Simulation summary

At the r²SCAN level, SiGe$_4$C (P3m1) (external pressure of 1.5 GPa) shows a unit cell dimension a of 3.727 angstrom, a lattice parameter c of 9.193 angstrom, a density ρ of 4.963 g cm⁻³, an avg. NN distance r$_{NN}$ of 2.198 angstrom, a d$_{min}$(Si–first shell) of 2.319 angstrom and a maximum distance from Si to its first-shell neighbors of 2.394 angstrom. At the r²SCAN level, AgSO$_4$ (P$\bar{1}$) shows a unit cell dimension a of 4.713 angstrom, a unit-cell edge length b of 4.761 angstrom and a lattice parameter c of 8.213 angstrom. According to r²SCAN, Na$_{Ti}$ in D019 InTi$_3$ (8.33% Na-doped) has a unit cell dimension a of 5.945 angstrom, a lattice parameter c of 4.803 angstrom, a ⟨d⟩ from the doped site to its 12 NNs of 2.985 angstrom and a change in cell volume per atom of 2.037 %. According to r²SCAN, Zr$_{Ca}$ in Co$_4$CaP$_2$ (P4$_2$/mnm) (sublattice concentration 1/4) has a unit cell dimension a of 6.984 angstrom, a lattice parameter c of 3.475 angstrom, a ⟨d⟩ from the doped site to its 20 NNs of 2.990 angstrom and a change in cell volume per atom of -1.214 %. According to r²SCAN, Al$_4$CuCoTi$_2$ (R$\bar{3}$m) has a unit cell dimension a of 4.333 angstrom, a lattice parameter c of 20.72 angstrom, a density ρ of 4.822 g cm⁻³ and an avg. NN distance r$_{NN}$ of 2.515 angstrom. According to HSE06+D3, C$_2$F$_4$ (P2$_1$/c) (external pressure of 2 GPa) has a unit cell dimension a of 4.348 angstrom, a unit-cell edge length b of 5.858 angstrom, a lattice parameter c of 6.106 angstrom, a density ρ of 2.434 g cm⁻³, an avg. NN distance r$_{NN}$ of 1.316 angstrom and a d$_{min}$(C–first shell) of 1.314 angstrom. According to r²SCAN, WNiO$_4$ (P2/c) (remark: not the ground state) has a unit cell dimension a of 4.583 angstrom, a unit-cell edge length b of 5.661 angstrom, a lattice parameter c of 4.903 angstrom, a density ρ of 8.003 g cm⁻³, an avg. NN distance r$_{NN}$ of 1.874 angstrom and a lattice angle β of the conventional cell of 90.16 degrees. Measurements on it find a = 4.6, b = 5.666, c = 4.912 Å (powder X-ray diffraction, on the paper's own axes). According to HSE, RbGeO$_6$I (P312) has a unit cell dimension a of 5.027 angstrom and a lattice parameter c of 6.463 angstrom. According to GGA-PBEsol, B substituting for P (site 1 of 3) in Zr2Co12P7 (P-6) (1 in 14) has a unit cell dimension a of 8.745 angstrom, a lattice parameter c of 3.515 angstrom, a ⟨d⟩ from the doped site to its 3 NNs of 2.008 angstrom and a change in cell volume per atom of -1.029 %. According to HSE, In$_4$NaI$_5$ (R$\bar{3}$m) (ε$_{biax}$ = +1.2% in the (0001) plane) has a unit cell dimension a of 4.935 angstrom, a lattice parameter c of 59.89 angstrom, a density ρ of 4.405 g cm⁻³, an avg. NN distance r$_{NN}$ of 3.459 angstrom, a d$_{min}$(Na–first shell) of 3.337 angstrom and a maximum distance from Na to its first-shell neighbors of 3.337 angstrom. According to r²SCAN, GaAl5P4As2 (Cm) (+1% biaxial strain in the (001) plane) has a unit cell dimension a of 14.66 angstrom, a unit-cell edge length b of 3.947 angstrom, a lattice parameter c of 9.261 angstrom, a density ρ of 3.082 g cm⁻³, an avg. NN distance r$_{NN}$ of 2.390 angstrom and a d$_{min}$(P–first shell) of 2.368 angstrom. At the GGA-PBEsol level, NaSbV$_4$O$_{12}$ (P$\bar{1}$) shows a unit cell dimension a of 5.377 angstrom, a unit-cell edge length b of 7.158 angstrom, a lattice parameter c of 7.206 angstrom, a density ρ of 3.519 g cm⁻³, an avg. NN distance r$_{NN}$ of 1.771 angstrom and a d$_{min}$(Sb–first shell) of 2.211 angstrom. At the HSE level, γ'-MoBi$_2$O$_6$ shows a unit cell dimension a of 17.368 angstrom, a unit-cell edge length b of 22.688 angstrom, a lattice parameter c of 5.655 angstrom and a beta of 90.49 degrees. According to PBE0, Sr2Si5N8 (Pmn21) has a unit cell dimension a of 5.700 angstrom, a unit-cell edge length b of 6.827 angstrom and a lattice parameter c of 9.324 angstrom. At the HSE level, Nb$_2$SbO$_7$F (Cmmm) (ε$_{biax}$ = -1.5% in the (001) plane) shows a unit cell dimension a of 6.326 angstrom, a unit-cell edge length b of 10.54 angstrom, a lattice parameter c of 3.810 angstrom, a density ρ of 5.734 g cm⁻³, an avg. NN distance r$_{NN}$ of 1.942 angstrom and a d$_{min}$(F–first shell) of 2.061 angstrom. At the r²SCAN level, UBN (Cmcm) shows a unit cell dimension a of 3.580 angstrom, a unit-cell edge length b of 11.77 angstrom, a lattice parameter c of 3.244 angstrom, a density ρ of 12.77 g cm⁻³, an avg. NN distance r$_{NN}$ of 1.799 angstrom and a smallest interatomic separation of 1.512 angstrom. Measurements on it find a = 3.585, b = 11.827, c = 3.325 Å (diffraction, on the paper's own axes) and a density of 12.39 g/cm³ (orthorhombic, X-ray density from lattice parameters, X-ray diffraction).